Calculated properties

tetragonal BaCuPS4 (space group I-4) ((001) in-plane biaxial strain of +3%) was studied in DFT-r2SCAN, where its volume per atom equals 26 Å^3/atom.
monoclinic Cs2La2PaSe6 (space group C2/m) was studied in r²SCAN+rVV10, where its magnetic moment equals 0.1 Bohr magnetons per atom.
rhombohedral ordered In0.6Ga0.4As (space group R3m) was studied in MACE-MPA-0 (machine-learned potential), where its volume per atom equals 27 Å^3/atom.
The 193Ir Mössbauer spectrum of Sc3Ir6Si5 (space group Pmmn) was studied in DFT-r2SCAN, where its site-averaged isomer shift δIS (rel. to Ir metal) equals 0.11 mm/s.
Within r²SCAN with spin–orbit coupling, tetragonal CuAlOSe (space group P4/nmm) (remark: The undoped crystal's own electrons and holes change the coefficient by 10 μV/K or more up to 10²¹ per cm³ at 300 K, up to 10²¹ at 600 K and up to 10²¹ at 900 K, and the second set's often at heavier doping and lower temperature too. Those values hang on the overlap, and on giving electrons and holes the same relaxation time. r2SCAN can close a real gap. HSE06 gives these bands no gap) is found to have a Seebeck coefficient S of the undoped material at 300 K of 39 uV/K, a Seebeck coefficient S of the undoped material at 600 K of 49 uV/K and a Seebeck coefficient S of the undoped material at 900 K of 49 uV/K.
Measurements on Ga2S3 (Cc) find a highest zone-centre phonon of 411 cm⁻¹ (powder, infrared spectroscopy). α′-Ga2S3 (space group Cc) was studied in a learned potential, harmonic, on a structure that the potential relaxed and DFT didn't, where its MLIP-predicted lowest ω_opt(Γ) (< 0 if imaginary) equals 75 cm^-1, its highest Γ-point phonon frequency without LO-TO splitting (machine-learning potential) equals 412 cm^-1, its lowest cell-doubling zone-boundary phonon frequency (MLIP, imaginary modes shown as negative) equals 54 cm^-1, its most negative phonon frequency (MLIP, 0 if no imaginary modes) equals 0 cm^-1, its maximum phonon frequency (machine-learning potential) equals 449 cm^-1 and its average phonon frequency from a machine-learning interatomic potential equals 236 cm^-1.
Na2HBO2 (space group Cmcm) was studied in DFT-r2SCAN, where its absolute value of the nuclear quadrupole coupling constant of hydrogen equals 0.118 MHz, its maximum hydrogen nuclear quadrupole resonance (NQR) frequency equals 0.091 MHz, its electric field gradient Vzz at B equals 2.90 ×10²¹ V/m², its ηQ(B) equals 0.41, its absolute value of the nuclear quadrupole coupling constant of boron equals 2.84 MHz and its maximum boron nuclear quadrupole resonance (NQR) frequency equals 1.46 MHz.
Measurements on bulk AgCd2GaSe4 (phase not stated) find a band gap of 1.74 eV (77 K, approximate value). monoclinic AgCd2GaSe4(010) surface (space group Cm) (10.4-Å-thick slab) was studied in DFT-HSE06, where its computed band gap equals 1.9 eV.
Within DFT-r2SCAN, orthorhombic Ba2PtZn (space group Amm2) is found to have a volume-normalized absorption cross section of a small nanosphere in water (400–700 nm) of 26 μm²/μm³ and a volume-normalized absorption cross section of a small nanosphere in water (700–1350 nm) of 8.0 μm²/μm³.
Within r²SCAN+rVV10, C3H6MnN4O4 (space group Pca21) is found to have a TN of 10 K, a mean-field ordering temperature of 19 K, a Curie–Weiss temperature of -20 K, a bandwidth of the spin-wave dispersion of 2.0 meV and a speed of the fastest magnons of 1.5 km s⁻¹.
monoclinic NaVH3BP2O10 (space group C2/c) was studied in r²SCAN+U, where its H–O nearest-neighbor distance equals 0.97 Å, its B–O nearest-neighbor distance equals 1.46 Å, its P–O nearest-neighbor distance equals 1.52 Å, its V–O nearest-neighbor distance equals 1.98 Å and its Na–O nearest-neighbor distance equals 2.48 Å.
Within DFT-r2SCAN, hexagonal CaZrAu2Ga2 (space group P-6m2) is found to have a plasma energy ħω_p of 3.75 eV, a vF,rms of 6.92 ×10⁵ m/s, a ρλ of 25.4 ×10⁻¹⁶ Ω m², a minimum unscreened plasma frequency of 3.22 eV, a maximum plasma frequency of 3.99 eV and a figure of merit ρλ along the optimal transport axis of 25.2 ×10⁻¹⁶ Ω m².
monoclinic IrH7F12 (space group C2/m) was studied in r²SCAN+rVV10, where its atomization energy per atom with SOC equals 3.36 eV per atom.
BaAg2SiSeS3 (space group Cm) was studied in DFT-r2SCAN, where its volume per atom equals 24 Å^3/atom.
orthorhombic Hf2Ir5Ga (space group Pbam) was studied in DFT-r2SCAN, where its ρλ along the worst axis equals 31.2 ×10⁻¹⁶ Ω m².
Within TM, neutral Sb on the P site (SbP) (site 1 of 2) in trigonal Ga6P2AsSb3 (space group P3m1) (vs. pure elements, 36 atoms/cell) (remark: doubtful: it includes the strain energy of another functional's geometry) is found to have an E_form of 0.2 eV.